Computed values

When hcp yttrium (P63/mmc, No. 194) (+1.5% biaxial strain parallel to (0001), zero out-of-plane strain) is calculated with DFT (PBEsol), the calculated band gap is 0.0 eV. Experimentally, unstrained Y (α, P63/mmc) has a band gap of 0 eV (a metal, no gap).
When BS (boron monosulfide) (R-3m, No. 166) is calculated with HSE06 hybrid DFT, the calculated band gap is 2.9 eV. In the lab, BS (rhombohedral (r-BS), R-3m) shows an optical gap of 3.1 eV (powder, absorption onset at 400 nm, p-type, UV-vis absorption).
We ran r2SCAN meta-GGA on LaFeZn4 (P63/mmc) and found that its calculated band gap is 0.0 eV.
We ran HSE06 hybrid DFT on thortveitite-type manganese pyrophosphate and found that its calculated band gap is 5.1 eV.
When Cs2Zn3S4 (P2/c, No. 13) is calculated with HSE06 hybrid DFT, the calculated band gap is 3.9 eV.
When antifluorite sodium telluride is calculated with GW (G0W0@PBE), the calculated band gap is 3.5 eV.
We ran DFT (PBE) on La2MgFeO6 (P21/c) and found that its calculated band gap is 0.0 eV.
When Cs2BaP2O7 (R-3m, No. 166) is calculated with HSE06 hybrid DFT, the calculated band gap is 6.2 eV.
When Cs2LiAlCl6 (Fm-3m, No. 225) is calculated with PBE0, the calculated band gap is 6.1 eV.
We ran HSE06 hybrid DFT on TlSbAs2O6 (P-3m1) and found that its calculated band gap is 3.2 eV.
We ran DFT (PBE) on TaWSi4 (Cmmm) and found that its calculated band gap is 0.0 eV.
When KCdP (P-6m2, No. 187) is calculated with r2SCAN meta-GGA, the calculated band gap is 0.6 eV.
We ran HSE06 hybrid DFT on niobium iron antimonide half-Heusler and found that its calculated band gap is 1.3 eV. When it is measured, the band gap is 0.51 eV (at an unstated temperature, from high-temperature transport measurements).
When SrLuCuSe3 (Cmcm) is calculated with r2SCAN+rVV10, the calculated band gap is 1.3 eV.
We ran HSE06 hybrid DFT on Sr2PdO3 (Immm, No. 71) and found that its calculated band gap is 2.0 eV.
When In2AlAs2Sb (I-4m2, No. 119) (lattice parameters set to In2GaAs2Sb values) is calculated with revPBE+D3(BJ) (remark: doubtful: the gap is so narrow that the bands may be crossed or inverted), the calculated band gap is 0.1 eV.
When tetragonal lead titanate (under 10 GPa pressure) is calculated with DFT-LDA, the calculated band gap is 1.5 eV.
We ran r2SCAN+rVV10 on KIO3 (potassium iodate) (Cm, No. 8) and found that its calculated band gap is 3.2 eV. As measured, KIO3 (P1) has an optical gap of 4.02 eV (single crystal, 298 K, optical absorption edge).
When CoRh(BO3)2 (R-3, No. 148) is calculated with GW (G0W0@r2SCAN), the calculated band gap is 2.4 eV.
When BeTe (beryllium telluride) (F-43m, No. 216) ((001) in-plane biaxial strain of +0.75%) is calculated with GW (G0W0@PBE), the calculated band gap is 2.7 eV. As measured, unstrained BeTe (F-43m) has a band gap of 2.8 eV.
When B2 thallium bromide is calculated with r2SCAN meta-GGA, the calculated band gap is 2.3 eV. When it is measured, the band gap is 2.8 eV.
When marcasite-type osmium diphosphide (Pnnm, No. 58) is calculated with HSEsol, the calculated band gap is 1.5 eV. Measurements on it find a band gap of 1.13 eV (powder, 298 K, diffuse reflectance).
When rock-salt LiBr (Fm-3m) (at 15 GPa) is calculated with HSE06 hybrid DFT, the calculated band gap is 6.9 eV. When LiBr (NaCl structure, Fm-3m) at ambient pressure is measured, the band gap is 7.95 eV.
When RuNbN2 (P2/m, No. 10) (lattice parameters set to TaNbN2 values) is calculated with DFT-LDA, the calculated band gap is 0.0 eV.
When Tl2CdCl4 (I4/mmm, No. 139) is calculated with rSCAN, the calculated band gap is 3.3 eV.
We ran DFT (PBEsol) on beta-tin (under 8 GPa pressure) and found that its calculated band gap is 0.0 eV. Experiment gives Sn (I41/amd) at ambient pressure a band gap of 0 eV (a metal, no gap).
We ran DFT-LDA on ordered Rb0.5Li0.5I (P4/mmm, No. 123) and found that its calculated band gap is 3.1 eV.
When Pb2TiSnO6 (P4mm, No. 99) is calculated with HSE06 hybrid DFT, the calculated band gap is 3.4 eV.
When ordered Ga0.5Al0.5N (Cm, No. 8) ((001) in-plane biaxial strain of -1.2%) is calculated with BLYP, the calculated band gap is 3.0 eV.
When layered lithium cobalt oxide (R-3m, No. 166) is calculated with DFT (PBE), the calculated band gap is 1.1 eV.
We ran r2SCAN meta-GGA on CsAgC2 (P42/mmc) and found that its calculated band gap is 2.7 eV.
We ran r2SCAN meta-GGA on Ta2BC (Cmcm, No. 63) and found that its calculated band gap is 0.0 eV.